crystal, symmetry, theory, remark, result, experiment
amorphous La0.72Sr0.28Ox, -, r²SCAN+rVV10, a learned potential made the glass, specific heat capacity in the harmonic approximation at 100 K 0.189 kJ/(kg K); specific heat capacity in the harmonic approximation at 150 K 0.260 kJ/(kg K); specific heat capacity in the harmonic approximation at 200 K 0.305 kJ/(kg K); specific heat capacity in the harmonic approximation at 250 K 0.333 kJ/(kg K); specific heat capacity in the harmonic approximation at 300 K 0.351 kJ/(kg K); specific heat capacity in the harmonic approximation at 400 K 0.371 kJ/(kg K), -
Mg3Ni2Ir3B, "P-62m, No. 189", r²SCAN, -, Bader volume averaged over Mg sites 4.9 Å³; Bader volume averaged over Ni sites 16.0 Å³; Bader volume averaged over Ir sites 21.2 Å³; Bader volume averaged over B sites 6.7 Å³, -
wurtzite ZnS, "P63mc, No. 186", r²SCAN, -, bulk modulus B0 78 GPa, bulk modulus = 76 GPa (single crystal)
AuInO2, R-3m, HSE06, -, computed Eg (direct) 2.47 eV, -
Sc6BiSb3Te2, "C2, No. 5", r²SCAN, -, atomic volume 25.7 A^3/atom, -
Ag2AlF5, "Immm, No. 71", r²SCAN shifted to the HSE06 gap, -, index of refraction along a at a wavelength of 589 nm 1.58; refractive index n along [010] at λ = 589 nm 1.59; real part of the refractive index for E ∥ c at 589 nm 1.66, -
Ca2YPt3, "Cmmm, No. 65", r²SCAN, -, real dielectric function ε1(633 nm) -14; imaginary part of the dielectric function at 633 nm 14, -
Y3Zn8Ga3, Immm, r²SCAN, -, D(EF) 0.35 per eV per atom, -
Nb2HfC3, "Immm, No. 71", PBEsol, -, density of states within about 0.2 eV of the Fermi energy 0.307 states/eV per atom; VRH shear modulus G 213.3 GPa; E_Hill 516.4 GPa; intraband plasma frequency ωp (isotropic average) 6.089 eV; ρ × λ (directional average) 9.848 10⁻¹⁶ Ω m²; ν_VRH 0.210, -
TiNbCo2, "P4/mmm, No. 123", r²SCAN, -, real dielectric function ε1(633 nm) 8.6; imaginary part of the dielectric function at 633 nm 23, -
NbCu, "P4/mmm, No. 123", HSE06, -, density of states within about 0.2 eV of the Fermi energy 0.738 states/eV per atom; mean Fermi speed 5.396 10⁵ m/s, -
RbPu(AsO4)2, "P-1, No. 2", HSE06, -, computed bandgap 2.69 eV, -